Calculated properties

According to AM05, SrZnOsO4 (space group I4mm) (at 3 GPa) has a DOS within ~0.2 eV of EF of 0.423 states/eV per atom.
At the r2SCAN+rVV10 level, CsCuUTe3 (space group Cmcm) shows an elastic shear modulus of 15 GPa and a tensile modulus of 39 GPa.
According to DFT-r2SCAN, WTaNaS4 (space group #10) (no spin) has a computed band gap of 0.70 eV.
According to DFT-r2SCAN, CuCaKF6 (space group #166) has a ρ_calc of 3.05 g/cm³ and a cohesion energy of 4.18 eV per atom.
According to PBE+D3(BJ), a nanosheet of ordered Hf0.5Ti0.5S0.5Se1.5 (space group #6) (1 layer) has an energy of cleavage of 0.47 J m⁻².
According to PBEsol+DMFT at 600 K, Fe2Sr3O5Br2 (space group #139) (double counting: following, kelvin: 600) has a magnetic-ion contribution to the states at the poorer edge of that gap of 45 %.
According to DFT-PBEsol, galena (lead monosulfide) has an average κL at 300 K of 2.056 W m-1 K-1 and an average lattice thermal conductivity of the isotopically pure crystal at 300 K of 2.059 W m-1 K-1. Experimentally, PbS (Fm-3m) has a thermal conductivity of 2.3 W/(m K) (galena).
According to PBEsol+DMFT at 600 K, TaCoBa2O6 (space group #139) (double counting: following, kelvin: 600) has a DMFT magnetic-ion character of the band-edge states (lesser of the two edge values, 0 if there is no gap or a broad band defines it) of 40 %.
According to DFT-r2SCAN, 4H-metallic silver (space group #194) (at 5 GPa) has a cell volume per atom of 16.6 A^3/atom. In the lab, Ag (P63/mmc) at ambient pressure shows a volume of 18.04 Å³/atom (diffraction).
According to DFT-r2SCAN, TlNbS2 (space group P63/mmc) has a formation energy of -1.05 eV per atom.
According to DFT-r2SCAN, MoW5C6 (space group #189) has a ρ_calc of 14.46 g/cm³, an energy relative to competing phases of 1 meV per atom, a cohesion energy of 7.77 eV per atom and a N(EF) of 0.15 per eV per atom.
At the DFT-r2SCAN level, LiCoO2 (space group Pna21) shows a ρ_calc of 3.80 g/cm³, an energy relative to competing phases of 177 meV per atom and a cohesion energy of 4.57 eV per atom. Experimentally, LiCoO2 (layered, R-3m) has a density of 5.1 g/cm³ (theoretical density).
At the r2SCAN+D4 level, CuBiLi2I6 (space group #146) shows a ρ_calc of 4.99 g/cm³.
According to PBE+D3(BJ), zinc blende boron monophosphide (-0.5% uniaxial strain along [111]) has an E_strain of 0.403 meV per atom and a longitudinal stress in uniaxial tension (+) or compression (−) of -2.143 GPa.
At the LDA (VWN) level, InGaPAs (space group R3m) shows a computed direct gap Eg,dir of 0.181 eV.
At the DFT (LDA) level, AlCuPt2 (space group #123) shows a formation energy of -0.73 eV per atom.
According to HSE06@PBE, a (100)-oriented ordered Ge0.2Si0.8 surface (space group #12) (5.6 Å film, hydrogen-capped) has a computed direct gap Eg,dir of 2.625 eV.
At the r2SCAN+rVV10 level, ordered Na1.5Li0.5F (space group #166) shows a magnetization M of 0.00 μB per atom.
At the DFT-PBE level, AlIn5P6 (space group #6) (+1% biaxial strain in the (001) plane) shows a cell volume per atom of 25.8 A^3/atom.
At the r2SCAN+rVV10 level, MnPbCl6 (space group #166) shows a ρ_calc of 3.90 g/cm³, an energy relative to competing phases of 50 meV per atom and a cohesion energy of 3.04 eV per atom.
According to PET-OMat-S (machine-learned potential), a (11-20)-oriented Zr2Hf2C3N surface (space group #166) (6.5 Å film) has a surface energy γ of 2.91 J m⁻².
According to r2SCAN+rVV10, SnBaP2S6 (space group #4) has a formation energy of -0.91 eV per atom.
At the DFT-HSE06 level, anhydrous cadmium sulfate (space group #63) shows a computed minimum direct energy gap of 5.54 eV.
At the r2SCAN+U level, MnCa3O4 (space group #12) shows a cell volume per atom of 13.0 A^3/atom.